Calculated properties

crystal & space group & system & theory & remark & result & lab value \\
\hline
Mg$_{2}$BeCl$_{6}$ & C2/c & - & r²SCAN+rVV10 shifted to the HSE06 gap & - & absorption threshold for vertical transitions at α = 1 μm⁻¹ 6.89 eV; calculated absorption edge offset above E$_{g}$ 0.11 eV; absorption threshold for vertical transitions at α = 10 μm⁻¹ 7.63 eV; direct absorption coefficient at 589 nm 0.00 per μm; photovoltaic efficiency limit of a 0.5 μm film from direct optical transitions 0.0 % & - \\
La3Au3Bi4 & I-43d & Au on La's site, in the growth that favours it most & r²SCAN+rVV10 with HSE06 band edges & - & defect formation energy at the valence band maximum (q = 0) 2.04 eV; defect formation energy at the valence band maximum (q = -1) 2.17 eV; defect formation energy at the valence band maximum (q = -2) 2.38 eV; defect formation energy at the valence band maximum (q = -3) 3.92 eV & - \\
CoPt3 & Pm-3m & +1.5% uniaxial strain along [110] & GGA-PBEsol & doubtful & net magnetic moment μ 0.71 μB per atom & unstrained Co0.25Pt0.75 (Pm-3m): saturation moment per atom = 0.7 μB \\
CoPt2Zn & Cmmm & - & r²SCAN & - & mean atomic volume 13.8 Å3/atom & - \\
amorphous lanthanum-aluminum-oxygen (20 at.% La, 20 at.% Al and 60 at.% O) & - & Si-for-O substitution & HSE & this method missed its lab check; a learned potential made the glass & 1σ site-to-site variation in the vertical trap level above E$_{V}$, charge state change +1 to +2 0.65 eV; 1σ site-to-site variation in the vertical trap level above E$_{V}$, charge state change 0 to +1 0.24 eV; 1σ site-to-site variation in the vertical trap level above E$_{V}$, charge state change -1 to 0 1.02 eV; 1σ site-to-site variation in the vertical trap level above E$_{V}$, charge state change -1 to -2 0.78 eV; 1σ site-to-site variation in the vertical trap level above E$_{V}$, charge state change -2 to -1 0.63 eV & - \\
C$_{13}$H$_{11}$BF$_{2}$N$_{2}$O & P$\bar{1}$ & - & r²SCAN+rVV10 & - & average Bader volume of C 10.5 Å³; average Bader volume of H 6.2 Å³; average Bader volume of B 1.1 Å³; average Bader volume of O 14.6 Å³; average Bader volume of N 13.8 Å³; average Bader volume of F 17.1 Å³ & - \\
FrSbF$_{6}$ & R$\bar{3}$ & - & r²SCAN & - & in-plane (ab) electron effective mass 0.74 mₑ; m$_{e}$*[001] 0.84 mₑ & - \\
PbPa$_{2}$Se$_{6}$ & P$\bar{3}$1m & - & r²SCAN shifted to the HSE06 gap with spin–orbit coupling & - & n(E ⊥ c) at 589 nm 3.76; refractive index along the c axis at 589 nm 3.34 & - \\
CaLaAgTeSe$_{2}$ & Cmcm & - & r²SCAN+rVV10 & - & distance to the convex hull 122 meV/atom; crystal binding energy relative to isolated atoms 4.52 eV atom⁻¹; calculated density 5.56 g/cc; ΔH$_{f}$ (incl. SOC) -1.600 eV atom⁻¹ & - \\
Ta$_{3}$Nb$_{3}$As$_{3}$Sb$_{2}$P & C2 & - & PET-MAD-S 1.6+D3(BJ) (machine-learned potential) & - & min. optical phonon freq. at Γ (imag. as negative) 84.02 cm⁻¹ & - \\
Ba3Sc2MoO9 & P-3m1 & - & r²SCAN & - & magnitude of the Mo quadrupole coupling constant 0.554 MHz; max. NQR freq. (Mo) 0.166 MHz & - \\
VRh$_{2}$Ir$_{8}$ & C2/m & - & r²SCAN & - & N(E$_{F}$) 0.90 per eV per atom & - \\
In$_{2}$MoO$_{6}$ & P4$_{2}$/mnm & F-for-O substitution, site 4f at 0.28 0.28 0 & r²SCAN with HSE06 band edges & further charges may be stable; Its formation energy is below zero at every Fermi level, so either the crystal takes up this defect in bulk, or a competing phase that would limit it isn't listed & unpaired electron count at charge +1 0.00; unpaired electron count at charge 0 1 & - \\
WV$_{2}$Si$_{6}$ & C222 & - & r²SCAN & - & mean atomic volume 12.8 Å3/atom & - \\
LaAgNiZn & R3m & on the lattice of LaRhNiZn & PBEsol+DMFT & - & maximum PM-phase persistent d-shell moment 0.056 μB; maximum equal-time d-shell moment 0.954 μB; ratio of the quasiparticle effective mass to the band mass 1.121 & - \\
Ba$_{2}$SrTa$_{2}$O$_{8}$ & R$\bar{3}$m & on the lattice of Ba2SrV2O8 & HSE & - & calculated E$_{g}$^dir 6.215 eV; directional harmonic mean hole mass ⟨1/m$_{h}$*⟩⁻¹ 2.330 mₑ & - \\
Hf$_{4}$AuSiC$_{2}$ & P$\bar{6}$m2 & - & r²SCAN & - & principal component of the electric field gradient at the silicon site -7.75 ×10²¹ V/m²; asymmetry parameter η of the Si EFG tensor 0.00; asymmetry parameter η of the C EFG tensor 0.00 & - \\
BaAg2RuF8 & P2/m & - & r²SCAN shifted to the HSE06 gap & - & calculated absorption edge offset above E$_{g}$ 0.05 eV; absorption threshold for vertical transitions at α = 10 μm⁻¹ 2.83 eV; direct absorption coefficient at 589 nm 0.00 per μm; photovoltaic efficiency limit of a 0.5 μm film from direct optical transitions 9.7 % & - \\
Sr3Cr2O8 & P1 & - & r²SCAN+U & - & ⟨q$_{Bader}$⟩(Sr) 1.66 e; ⟨q$_{Bader}$⟩(Cr) 2.08 e; ⟨q$_{Bader}$⟩(O) -1.14 e & - \\
RbMnF$_{4}$ & P2$_{1}$/c & - & r²SCAN+U & - & second-order elastic constant C$_{11}$ 63.7 GPa; second-order elastic constant C$_{12}$ 19.6 GPa; second-order elastic constant C$_{13}$ 24.2 GPa; second-order elastic constant C$_{22}$ 91.3 GPa; second-order elastic constant C$_{23}$ 20.2 GPa; second-order elastic constant C$_{33}$ 101 GPa & - \\
ordered MgTe$_{0.75}$S$_{0.25}$ & Pmn2$_{1}$ & - & r²SCAN+rVV10 & - & pressure derivative of the band gap 92.3 meV/GPa; calculated volume deformation potential of the band gap a$_{V}$ -4.00 eV; calculated logarithmic volume derivative of the minimum direct bandgap -4.06 eV; modulus of hydrostatic compression 43.3 GPa & - \\
Li$_{2}$PbCdF$_{8}$ & Cmmm & - & r²SCAN & - & F 2p orbital occupancy per atom 5.7; F 2p-band center vs. VBM (occupied states) -2.21 eV & - \\
Ca2Ir3PtGa4 & P-4m2 & - & r²SCAN & - & colour parameter L* 82; a* -1; yellowness (b*) 3; chroma (C*$_{ab}$) 3 & - \\
In$_{2}$SnTe & I$\bar{4}$2d & (110) slab, outermost layer In, subsurface SnTe & r²SCAN+rVV10 & - & surface formation energy 0.48 J m⁻² & - \\